| compound | space group | functional | remark | result | measured |
|---|---|---|---|---|---|
| trigonal Nb₃I₈ | P3m1 | r²SCAN+D4 | - | largest atomic moment 0.20 μB; magnetisation 0.00 T; lead of parallel spins over the best other order -3 meV per magnetic atom | - |
| tetragonal FeNiBe₄ | P4/mmm | DFT (r2SCAN) | - | largest atomic moment 2.41 μB; magnetisation 0.55 T; size of the spin polarisation at Fermi level 9 %; lead of parallel spins over the best other order 19 meV per magnetic atom | - |
| beta-NiZn | Pm-3m | DFT (r2SCAN) | the magnetic order is undecided | largest atomic moment 0.21 μB; magnetisation 0.10 T; size of the spin polarisation at Fermi level 11 %; lead of parallel spins over the best other order 4 meV per magnetic atom | - |
| Mn2O3 | C2/c | DFT (r2SCAN) | - | largest atomic moment 3.22 μB; magnetisation 0.00 T | Mn2O3 (Pbca): ordered moment 4.2 μB (for Mn, 2 K, neutron powder diffraction) |
| triclinic Mn₂F₇ | P1̄ | r²SCAN+rVV10 | - | largest atomic moment 2.99 μB; magnetisation 0.00 T; lead of parallel spins over the best other order -2 meV per magnetic atom | - |
| CsCrO2 | R-3m | r²SCAN+U | the magnetic order is undecided | largest atomic moment 2.58 μB; magnetisation 0.60 T; lead of parallel spins over the best other order 0.0 meV per magnetic atom | - |
| tetragonal RbCoO₂ | P4/nmm | r²SCAN+U+rVV10 | - | largest atomic moment 2.68 μB; magnetisation 0.00 T | - |
| Cr2P2O7 | C2/m | r²SCAN+rVV10 | - | largest atomic moment 3.09 μB; magnetisation 0.00 T; lead of parallel spins over the best other order -9 meV per magnetic atom | - |
| orthorhombic La₂MnAs₂S | Pmmn | DFT (r2SCAN) | - | largest atomic moment 3.98 μB; magnetisation 0.00 T; size of the spin polarisation at Fermi level 0.0 %; lead of parallel spins over the best other order -383 meV per magnetic atom | - |
| tetragonal GdRh₂B₂C | I4/mmm | DFT (r2SCAN) | - | largest atomic moment 6.97 μB; magnetisation 1.10 T; size of the spin polarisation at Fermi level 2 %; lead of parallel spins over the best other order 2 meV per magnetic atom | - |
| MnCrSe2 | Pmc21 | r²SCAN+rVV10 | the magnetic order is undecided | largest atomic moment 4.22 μB; magnetisation 0.12 T; size of the spin polarisation at Fermi level 100 %; lead of parallel spins over the best other order -26 meV per magnetic atom | - |
| orthorhombic Cs₂CoCl₄ | Pnma | DFT (r2SCAN) | - | largest atomic moment 2.48 μB; magnetisation 0.00 T; lead of parallel spins over the best other order -0.9 meV per magnetic atom | ordered moment 1.7 μB (for Co, give or take 0.4, at 0.08 K, by neutron diffraction, on a single crystal) |
| rhombohedral Fe₃Ir₂ | R3̄m | DFT (r2SCAN) | - | largest atomic moment 3.08 μB; magnetisation 0.55 T; size of the spin polarisation at Fermi level 2 %; lead of parallel spins over the best other order -58.1 meV per magnetic atom | - |
| tetragonal FePO₄ | I4̄ | r²SCAN+U | - | largest atomic moment 3.86 μB; magnetisation 0.00 T; lead of parallel spins over the best other order -15 meV per magnetic atom | FePO4 (Pnma): ordered moment 4.15 μB (for Fe, at 2 K, by neutron diffraction, on a powder) |
| monoclinic NiHPO₄·H₂O | Cc | r²SCAN+U+rVV10 | - | largest atomic moment 1.72 μB; magnetisation 0.00 T; lead of parallel spins over the best other order -5 meV per magnetic atom | - |
| orthorhombic Fe₂CrO₄ | Imma | DFT (r2SCAN) | - | largest atomic moment 3.59 μB; magnetisation 0.46 T; size of the spin polarisation at Fermi level 45 %; lead of parallel spins over the best other order -160 meV per magnetic atom | Fe2CrO4 (spinel, Fd-3m): saturation moment per atom 0.292 μB (10 K) |